Formula, Symmetry, System, Method, Result, experiment
VSSe, "P63mc, hexagonal", "sheet, 1 monolayer", PBE+D3(BJ), energy of cleavage 0.57 J/m^2, -
MoCoRhCu, "I-4m2, tetragonal", -, DFT (PBEsol), volume 12.5 Å^3/atom, -
elemental silver, "Fm-3m, cubic", -1.5% (001) biaxial strain, DFT (PBEsol), volume 16.5 Å^3/atom, "unstrained Ag (Fm-3m): volume = 17.05 Å³/atom (293 K, diffraction)"
LiB3N6, P31m, -, DFT (PBE), calculated density 1.55 g/cm^3; energy above the lowest-energy combination of other phases 191 meV/atom; cohesive energy E_c 5.85 eV atom⁻¹, -
LaPt2CdIn, I-4m2, -, r2SCAN meta-GGA, calculated density 11.26 g/cm^3; energy above the lowest-energy combination of other phases 18 meV/atom; cohesive energy E_c 4.60 eV atom⁻¹; electronic density of states at the Fermi level N(E_F) 0.56 per eV per atom, -
CaAlSiH, "P3m1, trigonal", -, DFT (PBEsol), bulk modulus B 56 GPa, -
LuZnSn, P63/mmc, -, r2SCAN meta-GGA, ΔH_f -0.55 eV atom⁻¹, -
γ-titanium aluminide, -, at 2 GPa, DFT (PBEsol), density of electronic states g(E) within roughly 0.2 eV on either side of the Fermi level 0.908 states/eV per atom; mean Fermi velocity ⟨v_F⟩ 3.685 10⁵ m/s; Voigt–Reuss–Hill shear modulus 73.14 GPa; VRH Young's modulus 184.3 GPa; c11 215.2 GPa; c12 72.12 GPa, "TiAl (γ, P4/mmm) at ambient pressure: shear modulus = 75.7 GPa (298 K), Young's modulus = 175 GPa"
NbW, Imma, -, r2SCAN meta-GGA, degree of current spin polarization (negative when minority-spin dominated) 0.0 %, -
barium fluorosilicate, "R-3m, rhombohedral", -, r2SCAN meta-GGA, optical dielectric constant 2.18, -
Lu2BeZrO6, Cmc21, -, HSE06 hybrid DFT, calculated minimum direct band gap 5.75 eV; calculated density 8.01 g/cm^3; energy above the lowest-energy combination of other phases 53 meV/atom, -
half-Heusler niobium iron antimonide, -, -, "PBEsol, at 300 K with vibrations", atomic volume at 300 K with phonon contributions (PBEsol) 17.14 Å^3/atom, -
Rb5Co2S6, C2/m, -, r2SCAN meta-GGA, "largest site-resolved magnetic moment 2.64 μ_B; saturation magnetic polarisation J_s 0.00 T; lowest energy among non-FM spin configurations, referenced to FM -18 meV per magnetic atom", -
MgZn12, "I4/mmm, tetragonal", -, "PBEsol, Reuss's bound at 300 K", bulk modulus in the Reuss approximation at 300 K calculated with the PBEsol functional 73.6 GPa, -
Nd2CuO4, Cmce, -, r2SCAN meta-GGA, calculated density 7.55 g/cm^3; energy above the lowest-energy combination of other phases 47 meV/atom, "Nd2CuO4 (tetragonal, I4/mmm): density = 7.3 g/cm³"
Mg2In, "I4/mmm, tetragonal", -, DFT (PBEsol), calculated density 4.00 g/cm^3; electronic density of states at the Fermi level N(E_F) 0.37 per eV per atom, -